r2SCAN predicts that Sc4MoRu5 in P4/mmm has a volume of 16.0 Å³/atom.
r2SCAN predicts that cubic Nb₃InBa₄O₁₂ in Im-3m, #229 has a volume of 14.1 Å³/atom.
r²SCAN+rVV10 predicts that trigonal Pt₂PaCsSb₂ in P-3m1, #164 has a volume of 28.7 Å³/atom.
r2SCAN gives Sc4Au3Al in R-3m a volume of 19.4 Å³/atom.
r²SCAN+U predicts that orthorhombic InFeCaO₄ in Cmcm, #63 has a volume of 14.0 Å³/atom.
vdW-DF-cx gives cubic Eu₃S₄ in I-43d, #220 a volume of 21.5 Å³/atom. Measurements on Eu3S4 (I-43d) find a volume of 22.14 Å³/atom (diffraction).
r2SCAN predicts that orthorhombic Li₇B₁₈Cl in Amm2, #38 has a volume of 9.4 Å³/atom.
r²SCAN+D4 predicts that Al2TeS4 in C2/m has a volume of 23.5 Å³/atom.